When Co3 Fe3 Pt2 (space group Fmmm, no. 69) ((010)-plane biaxial strain: -1.5%) is calculated with DFT (r2SCAN) (remark: doubtful: it relaxed to a cell whose proportions differ from the given one's by over 8%), the mean atomic volume is 13 Å³/atom.
We ran r2SCAN+U on F8 Fe8 Mg4 O32 S7 Si1 (space group P1, no. 1) and found that its net magnetization is 0.0 Bohr magnetons per atom.
When Ni1 Rh1 Ru1 Ta1 (space group Pmmm, no. 47) is calculated with DFT (PBEsol), the lowest ω_opt(Γ) (< 0 if imaginary) is 133.3 1/cm, the electron-phonon interaction constant lambda is 0.323 and the electron mean free path at 300 K is 6.980 nm.
When Ir1 Ni3 (space group R-3m, no. 166) is calculated with DFT (r2SCAN), the mean atomic volume is 12 Å³/atom.
When Al replacing Ni (Al_Ni) in Ba1 Ni1 O3 (space group P6₃mc, no. 186) (1 out of 6) is calculated with hybrid DFT (HSE06) (remark: doubtful: the cell isn't fully relaxed), the calculated largest spacing between adjacent energy levels near the Fermi level is 2.504 eV, the calculated occupied-unoccupied gap is 0.657 eV, the cell spin magnetic moment is 1 μ_B and the highest spin moment of any atom is 0.180 μ_B.
We ran DFT (r2SCAN) on Ni2 P1 Pd1 (space group Cmcm, no. 63) and found that its modulus of rigidity is 67.4 GPa, its elastic modulus is 182 GPa, its Poisson's ratio is 0.35, its ρ is 8.94 g/cm³, its bulk modulus under hydrostatic loading is 201 GPa and its A_U is 0.52.
We ran r2SCAN+rVV10 on Mo3 Se2 Te4 (space group P-6m2, no. 187) and found that its mean atomic volume is 25 Å³/atom.
When Cd3 Cl3 P1 (space group P-3m1, no. 164) (T/K = 300) is calculated with r2SCAN+rVV10, the frequency at which the normalised accumulated lattice thermal conductivity for 100 nm crystallites reaches 50% is 34 1/cm and the frequency at which the normalised accumulated lattice thermal conductivity for 100 nm crystallites reaches 90% is 150 1/cm.
When NaAg3VSe4 (space group P-43m) is calculated with r2SCAN+rVV10, the mean atomic volume is 26 Å³/atom.
When O5 Sb1 Ta1 (space group Pmc2₁, no. 26) is calculated with MACE-MPA-0+D3(BJ) (machine-learned potential) (remark: doubtful), the enthalpy of formation is -2.2 eV/atom.
We ran DFT (r2SCAN) on Ce1 Li1 Sn2 (space group Cmcm, no. 63) and found that its mean atomic volume is 25 Å³/atom. In experiments on Ce1 Li1 Sn2 (Cmcm), the volume is 22.71 Å³/atom (diffraction).
When Al2 Be1 O4 (space group Pnma, no. 62) is calculated with DFT (PBEsol), the calculated smallest direct gap is 6.26 eV. Experimentally, it has a band gap of 9.0 eV (single crystal, 300 K, estimate from VUV reflection and luminescence excitation spectra).
We ran r2SCAN+U on Y3NiO6 (space group P21/c) and found that its ρ is 5.58 g/cm³ and its decomposition energy (negative if stable) is 120 meV atom⁻¹.
When Rh3 V1 (space group Pm-3m, no. 221) ((001)-plane biaxial strain: -0.8%) is calculated with vdW-DF-C09, the mean atomic volume is 13 Å³/atom. In experiments on unstrained Rh3 V1 (Pm-3m), the volume is 13.55 Å³/atom (diffraction).
We ran PBEsol+U on In1 O1 Se2 Y1 (space group P4/nmm, no. 129) (remark: doubtful) and found that its directionally averaged hole effective mass (harmonic mean) is 0.441 mₑ.
When the (011) surface of Al3 Mn1 (space group P-1, no. 2) is calculated with DFT (r2SCAN), the surface energy per unit area is 1.2 J m⁻².
When Se8 Sn1 Ta1 Ti2 (space group P3m1, no. 156) is calculated with r2SCAN+rVV10+SOC, the N(E) within ~0.4 eV of E_F is 0.333 states/eV per atom.
When C4 N1 Nb4 Ta1 (space group C2/m, no. 12) is calculated with DFT (r2SCAN), the enthalpy of formation is -0.8 eV/atom.
We ran r2SCAN+rVV10 on LaAsSe (space group P21/m) and found that its C11 is 123 GPa, its C12 is 49.9 GPa, its C13 is 45.1 GPa, its C22 is 140 GPa, its C23 is 38.4 GPa and its C33 is 121 GPa.
We ran PET-MAD-S 1.6+D3(BJ) (machine-learned potential) on Ga3 P2 Sb1 (space group P-4m2, no. 115) and found that its lowest ω_opt(Γ) (< 0 if imaginary) is 48.18 1/cm.
When Ba3 Bi1 O9 Ru2 (space group P-3m1, no. 164) is calculated with DFT (r2SCAN), the DOS(E_F) is 0.20 per eV per atom.
When P42/mnm Bi2MgO6(110) on P41212 SiO2(100) is calculated with r2SCAN+rVV10, the shortest interfacial contact distance is 1.65 Å.
We ran r2SCAN+rVV10 on Bi4 La8 Sn1 Te3 (space group R-3m, no. 166) and found that its real part of the dielectric constant at a wavelength of 633 nm is 9.7 and its imaginary part of the dielectric constant at a wavelength of 633 nm is 8.5.
When Ca3 N2 (space group C2/m, no. 12) is calculated with DFT (r2SCAN), the enthalpy of formation is -0.9 eV/atom. In the lab, Ca3 N2 (hexagonal) shows a formation enthalpy of -432 kJ/mol.